Calculated properties

Task: estimate the r2SCAN+U result for CoAsO4 [I41md].
Answer: basal-plane hole effective mass 3.4 m_e and hole effective mass along the c axis 5.2 m_e

Task: estimate the r2SCAN0 result for HfTiZr2S2Se6 [Pm] (1 + 1 superlattice).
Answer: median energy of optical transitions 4.964 eV

Task: estimate the HSE06 result for CdAu2F8 [P4/mcc].
Answer: theoretical E_g^dir 3.95 eV, theoretical band gap including spin-orbit coupling 3.87 eV and theoretical SOC-corrected minimum direct gap 3.87 eV

Task: estimate the r2SCAN result for Fe6Ni5Pd [Cmmm].
Answer: bulk modulus B 192 GPa

Q: What does r2SCAN give for Ta3Ga [Cmcm]?
A: The Re ε_r at 633 nm wavelength is 1.3 and the imaginary part of the dielectric function at 633 nm is 28.

Task: estimate the r2SCAN with HSE06 band edges result for the ZrNi/Ga2AsSb(001) contact (remark: this method failed its lab check).
Answer: electron barrier height 0.00 eV and hole barrier height 0.42 eV

Q: What does r2SCAN give for MnPd6Pt5 [Cmmm]?
A: The partial DOS of Mn 3d states at E_F per eV and Mn atom is 0.28, the partial DOS of Pd 4d states at E_F per eV and Pd atom is 1.31 and the partial DOS of Pt 5d states at E_F per eV and Pt atom is 1.36.

Task: estimate the PBEsol result for tantalum monoxide(310) surface [Pm-3m].
Answer: vacuum work function 3.6 eV

Task: estimate the r2SCAN with HSE06 band edges result for N on S's site in Zn3BeS4 [I-42m] (in the growth that favours it most) (remark: further charges may be stable).
Answer: formation energy ΔE_f with the Fermi level at the center of the bandgap 1.76 eV

Task: estimate the PET-MAD-S 1.6 (machine-learned potential) result for IrRhGe2 [Pmc21] (1/1 superlattice).
Answer: Debye temperature Θ_D from the average sound velocity 327.4 K

Q: What does r2SCAN+rVV10 give for AgIn4SnSe8 [R3m]?
A: The absorptive part of the interband relative permittivity at 0.5 eV is 2.3, the absorptive part of the interband relative permittivity at 0.75 eV is 1.8, the absorptive part of the interband relative permittivity at 1 eV is 0.65, the absorptive part of the interband relative permittivity at 1.25 eV is 2.1, the absorptive part of the interband relative permittivity at 1.5 eV is 0.80 and the absorptive part of the interband relative permittivity at 2 eV is 1.8.

Q: What does PBEsol give for TaMo3Tc4 [Im-3m]?
A: The shear modulus is 113 GPa and the tensile modulus is 301 GPa.

Q: What does rev-vdW-DF2 give for epsilon-indium monoselenide (at 6 GPa) (remark: without LO-TO splitting)?
A: The highest optical phonon frequency at Γ is 245 cm^-1.
In the lab, InSe (P-6m2) at ambient pressure shows a highest zone-centre phonon of 226 cm⁻¹ (Raman scattering).

Q: What does r2SCAN+rVV10 give for C18H34B2FeN2 [P-1]?
A: The m_e* at 6° from c is 1.9 m_e, the electron m* at 23° relative to [111] is 5.9 m_e and the electron effective mass m_e* at 24° from a is 16 m_e.

Q: What does r2SCAN+rVV10 with HSE06 band edges give for V_Au in K3Au3Sb2 [R-3m] (optimal growth conditions for forming the defect)?
A: The charge-state +3 formation energy (E_F at the VB maximum) is 0.95 eV, the charge-state +2 formation energy (E_F at the VB maximum) is 0.55 eV, the charge-state +1 formation energy (E_F at the VB maximum) is 0.30 eV, the charge-state 0 formation energy (E_F at the VB maximum) is 0.90 eV and the charge-state -1 formation energy (E_F at the VB maximum) is 1.62 eV.

Task: estimate the r2SCAN result for RhIr4Al5 [P4/mmm].
Answer: unscreened intraband plasma energy 4.15 eV, smallest principal Drude plasma energy ħω_p 3.98 eV, energy of the lowest plasmon mode 21.39 eV, solar energy absorption of an opaque layer 49 %, T_lum (film thickness 10 nm) 33 % and energy width ΔE of the hyperbolic window 0.00 eV